Computed values

1. Na3Y2MnO6 in C2/m: r2SCAN+U local magnetic moment on Mn 3.41 μ_B
2. orthorhombic Ti-Cr-Rh compound Ti2CrRh5 in #55: r2SCAN local magnetic moment on Cr 2.78 μ_B
3. HfVTe4 in P2/m: r2SCAN+rVV10 local magnetic moment on V 1.74 μ_B
4. ScMg2Zr4 in Cmmm: r2SCAN local magnetic moment on Sc 0.29 μ_B
5. Li2NpF8 in I4/mmm: r2SCAN+U local magnetic moment on Np 0.95 μ_B
6. tetragonal Nb-Fe-Al compound NbFe9Al2 in #123: r2SCAN local magnetic moment on Nb -0.78 μ_B, local magnetic moment on Al -0.16 μ_B
7. orthorhombic Hf-Nb-Fe compound HfNb2Fe in #63: r2SCAN local magnetic moment on Hf -0.03 μ_B, local magnetic moment on Nb -0.10 μ_B, local magnetic moment on Fe 0.99 μ_B
8. monoclinic manganese protactinium iodide (MnPaI6) in #12: r2SCAN+U+rVV10 local magnetic moment on Mn 4.61 μ_B, local magnetic moment on Pa 1.06 μ_B
9. cubic mercury vanadium telluride (HgV4Te8) in #216: r2SCAN+rVV10 local magnetic moment on V 1.79 μ_B
10. CsMnUTe3 in Cmcm: r2SCAN+rVV10 local magnetic moment on Mn 4.25 μ_B, local magnetic moment on U -2.59 μ_B
11. EuIn2As2 in P63/mmc: r2SCAN+rVV10 local magnetic moment on Eu 6.85 μ_B
12. monoclinic SrLaMnRuO6 in #7: r2SCAN+U local magnetic moment on Mn 4.01 μ_B, local magnetic moment on Ru -1.41 μ_B
13. monoclinic Hg3VTe2F6 in #12: r2SCAN+U local magnetic moment on V 0.79 μ_B
14. monoclinic cesium iron scandium fluoride (CsFeScF6) in #5: r2SCAN+U local magnetic moment on Fe 3.49 μ_B
15. Ca3Sc2NpN6 in C2/m: r2SCAN local magnetic moment on Np 1.14 μ_B
16. rhombohedral titanium manganese platinum antimonide (Ti2MnPtSb2) in #160: r2SCAN local magnetic moment on Mn 2.47 μ_B
17. NpBi in Fm-3m: r2SCAN+rVV10 local magnetic moment on Np 3.84 μ_B, local magnetic moment on Bi -0.11 μ_B [observed: ordered moment = 2.42 μB (for Np)]
18. rhombohedral calcium cobalt silicide (CaCoSi2) in #166: r2SCAN local magnetic moment on Co 0.74 μ_B
19. tetragonal Nb-Mn-Pt compound NbMn2Pt in #123: r2SCAN local magnetic moment on Nb -1.28 μ_B, local magnetic moment on Mn 3.35 μ_B, local magnetic moment on Pt 0.12 μ_B
20. LaCeBr5 in P21/m: r2SCAN+U local magnetic moment on La 0.16 μ_B, local magnetic moment on Ce 1.25 μ_B
21. tetragonal Sc-Zr-Co compound ScZr2Co in #99: r2SCAN local magnetic moment on Sc -0.14 μ_B, local magnetic moment on Co 1.45 μ_B
22. Rb3NpPu2Se6 in C2/m: r2SCAN+rVV10 local magnetic moment on Np 3.73 μ_B, local magnetic moment on Pu 4.86 μ_B
23. orthorhombic Sc-Ni-Pt compound Sc2Ni3Pt3 in #47: r2SCAN local magnetic moment on Sc -0.07 μ_B
24. orthorhombic Ba-Mg-In compound Ba8Mg2In in #71: r2SCAN local magnetic moment on Mg 0.12 μ_B, local magnetic moment on In -0.04 μ_B
25. monoclinic Gd-Ru compound Gd5Ru2 in #15: r2SCAN local magnetic moment on Ru -0.41 μ_B
26. K3CeCr2O8 in Cm: r2SCAN+U local magnetic moment on Ce 0.26 μ_B
27. Ba2AgPtO6 in I4/m: r2SCAN local magnetic moment on Ag 0.36 μ_B, local magnetic moment on Pt 0.65 μ_B
28. CoTi3Sn2(PO4)6 in P1: r2SCAN+U local magnetic moment on Co 2.61 μ_B
29. monoclinic sodium protactinium neptunium oxide (Na2PaNpO6) in #14: r2SCAN local magnetic moment on Np 1.79 μ_B
30. tetragonal strontium manganese fluoride (Sr4MnF10) in #87: r2SCAN+U local magnetic moment on Mn 4.48 μ_B
31. IrSi64 in P-43m: r2SCAN local magnetic moment on Ir 0.29 μ_B
32. monoclinic Cu3GeCl2F6 in #12: r2SCAN local magnetic moment on Cl 0.04 μ_B